Computed values

Sr2AgGeSi2 (Fmmm)
functional: DFT (r2SCAN)
4d orbital population per Ag atom (occupied states): 9.8
centroid of the occupied Ag 4d PDOS (E_F = 0): -5.60 eV
4s orbital population per Ge atom (occupied states): 1.5
centroid of the occupied Ge 4s PDOS (E_F = 0): -8.98 eV
4p orbital population per Ge atom (occupied states): 3.5
centroid of the occupied Ge 4p PDOS (E_F = 0): -2.82 eV

CoNi3Cu2 (P3m1), +2.4% [11-20] uniaxial strain, lateral dimensions fixed
functional: PBEsol+DMFT
largest persistent d-electron local moment in the paramagnet: 1.092 Bohr magnetons
instantaneous d-shell moment (maximum over sites): 1.709 Bohr magnetons
quasi-particle mass in units of the bare band mass: 2.399

Mn2FeSnO6 (P1)
functional: r2SCAN+U
magnitude of the Fe spin magnetic moment with spin-orbit coupling: 3.89 Bohr magnetons
total spin magnetic moment with spin-orbit coupling: 4.00 μB per formula unit

Ba5Y8Ni4O21 (I4/m)
functional: hybrid DFT (HSE06)
maximum magnitude of the atomic-sphere moment μ(Ni): 1.63 Bohr magnetons

PrNiGa2 (Cmmm)
functional: DFT (r2SCAN)
unscreened plasma energy ħω_pl: 4.4 eV
rms Fermi velocity √⟨v_F²⟩: 0.49 ×10⁶ m/s
N_↑(E_F) + N_↓(E_F): 0.59 per eV per atom
λ: 0.64
transport e-ph coupling strength (λ_tr): 0.70
phonon energy ħω where cumulative λ_tr(ω) reaches λ_tr/2: 12 meV

Mg3NiO4 (Pm-3m)
functional: hybrid DFT (HSE06)
high-frequency relative permittivity: 3.54
refr. index: 1.88
Δn: 0.000
below-bandgap Fresnel reflectance: 0.094
high-frequency polarizability α_∞: 8.12 Å³ per formula unit

Ta2Ni3B2 (Cmmm)
functional: DFT (r2SCAN)
5d orbital population per Ta atom (occupied states): 4.0
centroid of the occupied Ta 5d PDOS (E_F = 0): -3.76 eV
3d orbital population per Ni atom (occupied states): 8.8
centroid of the occupied Ni 3d PDOS (E_F = 0): -2.03 eV
2p orbital population per B atom (occupied states): 2.6
centroid of the occupied B 2p PDOS (E_F = 0): -5.26 eV

Lu2In (P63/mmc)
functional: DFT (r2SCAN)
relative change in magnetic moment per unit volumetric strain, (dM/M)/(dV/V): -4.08
bulk modulus (K): 63.3 GPa

2H-CuScO2 (P63/mmc)
functional: DFT (r2SCAN)
remark: without LO-TO splitting
highest phonon wavenumber at q = 0 (without LO–TO splitting): 745 cm^-1

MgRhF6 (R-3)
functional: DFT (r2SCAN)
V_zz(F): 17.5 ×10²¹ V/m²
F quadrupolar asymmetry parameter η_Q: 0.15

PtSnSe (Pca21), iodine atom occupying a selenium lattice site (ISe), growth conditions most conducive to defect formation
functional: r2SCAN with HSE06 band edges
remark: further charges may be stable
defect formation energy at the valence band maximum (q = +1): 1.07 eV
defect formation energy at the valence band maximum (q = 0): 1.71 eV

IF3 (Pnma)
functional: r2SCAN+rVV10
mean atoms-in-molecules (AIM) basin volume for I: 23.0 Å³
mean atoms-in-molecules (AIM) basin volume for F: 14.1 Å³

LaB3O6 (C2/c), nitrogen atom occupying an oxygen lattice site (NO), 8f position, fractional coordinates 0.11, 0.11, 0.72, synthesis conditions most favouring the defect
functional: r2SCAN with HSE06 band edges
formation energy with the Fermi level at midgap: 1.41 eV

ScWCr4 (F-43m)
functional: DFT (r2SCAN)
density of states at the Fermi level with spin-orbit coupling: 0.55 per eV per atom
cohesive energy including spin-orbit coupling: 4.01 eV atom⁻¹

Y2TeH4 (R-3m)
functional: mBEEF
theoretical band gap: 1.62 eV

C18H12Lu2O14 (P-1)
functional: r2SCAN+rVV10
volume per atom: 10.4 A^3/atom
experiment: volume = 10.74 Å³/atom (295 K, diffraction)